First-principles data

tetragonal Ga3AlP4 (P-4m2) by DFT (r2SCAN) → atomic volume 20 Å3/atom
Mo2Ru (I4/mmm) by PET-MAD-S 1.6 (machine-learned potential) → atomic volume 15 Å3/atom
orthorhombic CrPd5Ru3 (Imm2) by DFT (PBEsol) → atomic volume 14 Å3/atom
trigonal Cs3CaMg2Cl9 (P-3m1) by r2SCAN+rVV10 → atomic volume 27 Å3/atom
rhombohedral Rb3TaTeSe3 (R3m) by r2SCAN+rVV10 → atomic volume 36 Å3/atom
trigonal HfTi3Si2C6 (P3m1) by hybrid DFT (HSE06) → atomic volume 13 Å3/atom
triclinic WS8Cl6 (P-1) by r2SCAN+rVV10 → atomic volume 25 Å3/atom [lab value: volume = 25.84 Å³/atom (diffraction)]
monoclinic Ca2P2O7·H2O (P21/c) by DFT (r2SCAN) → atomic volume 12 Å3/atom [lab value: volume = 12.40 Å³/atom (180 K, diffraction)]
SrInAlTeSe3 (Aem2) by PET-OMAD-S (machine-learned potential) → atomic volume 29 Å3/atom
rhombohedral Cd2Mg2ZnSe5 (R3m) by DFT (r2SCAN) → atomic volume 27 Å3/atom
cubic BaSbO3 (Fm-3m) by r2SCANh → atomic volume 15 Å3/atom
tetragonal Ta8BP3 (P422) by DFT (r2SCAN) → atomic volume 15 Å3/atom
triclinic BaZnW2Te6 (P-1) by DFT (r2SCAN) → atomic volume 31 Å3/atom
cubic Hf3GeO8 (P-43m) by DFT (r2SCAN) → atomic volume 11 Å3/atom
tetragonal Ba2BiO (I4/mcm) by r2SCAN+rVV10 → atomic volume 33 Å3/atom
rhombohedral La4Zn3Sn (R-3m) by DFT (r2SCAN) → atomic volume 28 Å3/atom
orthorhombic Lu3CAs (Cmcm) by DFT (PBEsol) → atomic volume 19 Å3/atom
RbCu3OSe (P3m1) by DFT (r2SCAN) → atomic volume 23 Å3/atom
V4C3S (P63/mmc) by DFT (r2SCAN) → atomic volume 10 Å3/atom
tetragonal LuSb2O4Cl (P4/mmm) by r2SCAN+D3(BJ)-ATM → atomic volume 15 Å3/atom
AlAsSnSe (P3m1) by MACE-MPA-0+D3(BJ) (machine-learned potential) → atomic volume 27 Å3/atom
trigonal MgFeCuAs2 (P3m1) by DFT (r2SCAN) → atomic volume 18 Å3/atom
monoclinic YSc(BO3)2 (C2) by DFT (r2SCAN) → atomic volume 11 Å3/atom
hexagonal TiSnS2 (P63/mmc) by DFT (r2SCAN) → atomic volume 21 Å3/atom